DFT results

[r2SCAN] RhAu4Zn5 (space group P4/mmm): N(EF) = 0.25 per eV per atom
[r²SCAN+U] Li4CoTiO6 (space group C2): electron effective mass along the b axis = 3.3 m0, electron effective mass m* along a direction tilted 10° from the reciprocal axis a* = 6.3 m0, me* at 10° from c = 10 m0
[r2SCAN] Y5Si2As2 (space group Cmce): Vzz at the Si nucleus = 3.25 ×10²¹ V/m², silicon electric field gradient (EFG) asymmetry parameter = 0.08, Vzz at the As nucleus = -2.19 ×10²¹ V/m², arsenic electric field gradient (EFG) asymmetry parameter = 0.76, magnitude of the As quadrupole coupling constant = 16.5 MHz, highest pure quadrupole resonance frequency of arsenic = 9.00 MHz
[Boltzmann equation in r²SCAN, with Bi's mass set to 45] BiScO4 (space group P2/c), temperature: 300, mass of: Bi, mass: 45.0: wave-like tunneling fraction of the lattice thermal conductivity at 300 K from the Boltzmann transport equation in r2SCAN with the mass of one element altered = 3.07 %, Γ_4ph/Γ_total of heat-carrying phonons at 300 K (r2SCAN, BTE, mass of one element changed) = 3.2 %, mean free path Λ50 at which the normalized cumulative κ_lat reaches 0.5 (r²SCAN BTE, one element's mass modified, T = 300 K) = 39.8 nm, BTE-calculated LTC along the a axis at 300 K using r2SCAN with one element assigned a different mass = 14.22 W/m-K, r2SCAN lattice thermal conductivity κ_lat in the b direction at 300 K from the Boltzmann transport equation with one element's mass altered = 13.49 W/m-K, κph ∥ c (300 K, phonon BTE, DFT-r2SCAN, modified mass for one element) = 15.44 W/m-K
[r²SCAN+rVV10] Sr2CaSbN (space group P4/mmm): elastic tensor component C11 = 120 GPa, elastic tensor component C12 = 16.2 GPa, elastic tensor component C13 = 26.5 GPa, elastic tensor component C33 = 120 GPa, elastic tensor component C44 = 49.1 GPa, elastic tensor component C66 = 36.5 GPa
[r2SCAN] La2MgTiO6 (space group R-3) (remark: has imaginary modes): ion-clamped dielectric constant = 4.85, ε0 − ε∞ = 40.1, index of refraction = 2.20, refractive index anisotropy (Δn) = 0.064, reflectance in the transparent region below the gap = 0.141, optical polarizability = 16.3 Å³ per formula unit
[r²SCAN+rVV10] rock-salt NdTe(100) deposited on trigonal TiSe2(0001): work of separation (WoS) = 1.38 J/m2, minimum atom–atom distance between film and substrate = 2.83 Å, Φ(film) − Φ(substrate) = -2.34 eV
[r²SCAN+rVV10] Sn2Se3 (space group Pnma): elastic tensor component C11 = 31.6 GPa, elastic tensor component C12 = 24.7 GPa, elastic tensor component C13 = 18.4 GPa, elastic tensor component C22 = 82.4 GPa, elastic tensor component C23 = 21.7 GPa, elastic tensor component C33 = 33.5 GPa
[r2SCAN] Pt3SnSb5 (space group P2/m): ħω_p = 3.29 eV, r.m.s. Fermi speed = 6.61 ×10⁵ m/s, ρ·λ = 31.8 ×10⁻¹⁶ Ω m², smallest intraband plasma frequency = 2.36 eV, highest plasma frequency ωp in any direction = 4.23 eV, ρλ along the most favorable axis = 19.7 ×10⁻¹⁶ Ω m²
[r2SCAN] Li3CuTe2 (space group Ibam): electron effective mass mn* (density of states) = 2.8 m0, 300 K effective density of conduction-band states NC = 1.1e+20 cm⁻³, energy difference between the first and second conduction bands = 0.01 eV, hole effective mass = 0.78 m0, hole DOS mass mdh = 1.2 m0, Nv at 300 K = 3.2e+19 cm⁻³
[r2SCAN] epsilon carbide (Fe3C): volume per atom = 10 Å³/atom; vs observed: Fe3C (Pnma): volume = 9.67 Å³/atom (140 K, diffraction)
[r2SCAN] SrAg4Ge2 (space group Cmmm) (remark: metallic, and in good metals electrons carry most of the heat): Pugh's ductility index (B/G) = 2.47, longitudinal sound velocity = 3.82 km s⁻¹, shear sound velocity = 1.96 km s⁻¹, average sound velocity = 2.20 km s⁻¹, θD = 239 K, κL,min = 0.58 W/m-K
[r2SCAN] Ba4O3F2 (space group C2/m): static dielectric constant = 18
[PBEsol] Sc3Au4 (space group I4/mmm), with the lattice vectors of Sc3Cu4: c33 = 234.2 GPa, c44 = 108.1 GPa, Poisson's ratio (Hill) = 0.353
[r²SCAN + SOC] Fe5Ir (space group Cmmm): magnetic anisotropy energy density = 1.48 MJ/m³, magneto-crystalline anisotropy energy E_MCA = 0.14 meV per magnetic atom, μ₀H_K = 1.6 T, magnetic hardness parameter κ = 0.59, BH_max limit = 1053 kJ/m³, magnetic polarization J (spin only) = 2.30 T
[r2SCAN] Y4Ru2Zn (space group R-3m): N(EF) = 0.63 per eV per atom